Computed values

Rb3Tl3CrBr8 (C2/m) by HSE06 → calculated direct band gap 2.95 eV, calculated E_gap with SO coupling 2.88 eV
Sc3Pt2Ga (P4/mmm) by r2SCAN → reflectivity for light of wavelength 450 nm 39 %, reflectivity for light of wavelength 550 nm 48 %, reflectivity for light of wavelength 633 nm 55 %, reflectivity for light of wavelength 650 nm 56 %
Tl₄YAc₃S₈ (R-3m) by r2SCAN+rVV10 → centre of gravity of the occupied Ac 5f states with respect to the top of the valence band -3.08 eV, sulfur 3p occupation number per atom 4.7, centre of gravity of the occupied S 3p states with respect to the top of the valence band -2.07 eV
HfSiO4 (I41/amd), P on Si's site by HSE06 (remark: some electrons of P_Si(-5) may be the host's own; P_Si(-5) may not be converged; shallow levels aren't counted) → lowest stable charge state q_min -5 e
Ba₃PN (Pmc2₁) by r2SCAN+rVV10 → volume per atom 31 Å³ per atom
Na₂NiFeF₇ weberite by r2SCAN+U → electron effective mass mn* (density of states) 23 m_e, effective density of states in the conduction band at 300 K 2.8e+21 per cm³, energy offset of the next same-spin conduction band 0.00 eV, energy separation to the opposite-spin conduction band minimum 2.32 eV, effective mass of a hole (m*h) 3.7 m_e, effective hole mass for density of states calculations 5.8 m_e
La3Ir2Ga9 (Immm) by r2SCAN → closest Ir–Ga contact distance 2.56 Å, distance between nearest gallium atoms 2.63 Å, closest La–Ga contact distance 3.16 Å, closest La–Ir contact distance 3.16 Å
Sn₂As₂Te₅ (P-3m1), valence-band holes by HSE06+SOC → thermopower at 600 K for a doping level of 1e+18 cm⁻³ 80 uV/K, thermopower at 600 K for a doping level of 1e+19 cm⁻³ 164 uV/K, thermopower at 600 K for a doping level of 1e+20 cm⁻³ 168 uV/K, thermopower at 600 K for a doping level of 1e+21 cm⁻³ 62 uV/K
Ba8AuZn2 (C2/m) by r2SCAN → magnetization M 0.1 μB/atom
V₆CrSi (Amm2) by r2SCAN → volume per atom 13 Å³ per atom
Mg2B24C (P-4n2), at 600 K by r2SCAN → frequency below which phonons contribute 50% of κL 186 1/cm, frequency below which phonons contribute 90% of κL 464 1/cm
LiYbAlF₆ (P-31c) by HSE06 → calculated bandgap 3.0 eV
ordered In₀.₁₂₅Ga₀.₈₇₅P (R3m), Al(Ga) (site 3 of 7), 1 in 21 by GW (G0W0@r2SCAN) → calculated largest Eg near the Fermi energy 1.784 eV, calculated HOMO-LUMO energy gap ΔEHL 1.784 eV
CaTa₂O₆ (P-31m) by PBE0 → volume per atom 13 Å³ per atom [experimental value: CaTa2O6 (Pnma): volume = 12.41 Å³/atom (diffraction)]
orthorhombic Ag₂SO₄ (Fddd), neutral V(S), S-rich by r2SCAN → energy of formation with atoms fixed at their unrelaxed positions 13.02 eV, ΔM_tot 2 μ_B
TaCuSi₂ (P4/nmm) by HSE06 → lowest zone-center optical phonon frequency (negative if imaginary) 106.8 1/cm
U₂Ni₃Al (P6₃/mmc) by PBEsol → calculated density 12.91 g/cm^3, mean nearest-neighbour (NN) spacing 2.507 Å, a-axis length 5.144 Å, unit cell dimension c 7.624 Å, mean Ni-site bond distance (CN = 12) 2.708 Å
Ta₂Ni₃Ir₃ (Pmmm) by r2SCAN → PDOS(EF) of tantalum 5d orbitals per eV per atom of Ta 0.14, PDOS(EF) of nickel 3d orbitals per eV per atom of Ni 0.45, PDOS(EF) of iridium 5d orbitals per eV per atom of Ir 0.46
MgGeN2 (R3m) by vdW-DF2 → volume per atom 13 Å³ per atom
TiNiAg (I4mm) by r2SCAN → Vzz at the Ti nucleus 2.37 ×10²¹ V/m², asymmetry parameter of the electric field gradient at Ti 0.00, absolute value of the nuclear quadrupole coupling constant of titanium 14.2 MHz, highest Ti NQR frequency 3.04 MHz, Vzz at the Ni nucleus -2.86 ×10²¹ V/m², asymmetry parameter of the electric field gradient at Ni 0.00
Ba₂AlBiAs (P2₁/m) by r2SCAN+rVV10 → imaginary part of the interband dielectric function at 3 eV 9.5, imaginary part of the interband dielectric function at 5 eV 6.9
NiTi(001) surface (P2₁/m), 9.3 Å film by PBEsol → γ_surf 1.9 J/m2
a-La₁₈.₁₈Hf₁₈.₁₈O₆₃.₆₄, Liᵢ by HSE06 (remark: this method failed its lab check; a learned potential made the glass; the carrier often lies away from the defect) → standard deviation of the (+1/0) charge transition level above the VBM across sites 0.26 eV
CuBS₂ (P2₁), +0.75% uniaxial strain along [001] by PBEsol (remark: doubtful: two programs disagree under PBEsol) → mh* (harmonic average over directions) 1.340 m_e
SrMn₃I₈ (R-3m) by r2SCAN+U+rVV10 → absolute value of the nuclear quadrupole coupling constant of manganese 6.66 MHz, highest Mn NQR frequency 1.89 MHz
Zr4Ir2Co (R-3m), +1% biaxial strain in the (0001) plane by PET-OMat-S (machine-learned potential) → E(ε) − E(0) 1.805 meV atom⁻¹, average in-plane normal stress (+ tensile, − compressive) 1.519 GPa
ScInO₃ (R3c) by MACE-MPA-0 (machine-learned potential) → volume per atom 13 Å³ per atom
Gd₄RuCd (F-43m) by r2SCAN → D(EF) 0.71 per eV per atom
Ni₂Fe₃Ti(PO₄)₆ (R3) by r2SCAN+U → Vzz at the Ti nucleus 0.29 ×10²¹ V/m², asymmetry parameter of the electric field gradient at Ti 0.00, absolute value of the nuclear quadrupole coupling constant of titanium 1.72 MHz, highest Ti NQR frequency 0.369 MHz
Rb₄(O₂)Br₃ (C2/c) by r2SCAN+rVV10 → magnetic polarization J 0.039 T
ceria (CeO₂) (Fm-3m) by BLYP → incompressibility 161 GPa [experimental value: bulk modulus = 230 GPa (fluorite)]
Ca₂Pt₄Ge₃Si (P-4m2) by r2SCAN → ρλ figure of merit along the worst transport axis 90.7 ×10⁻¹⁶ Ω m²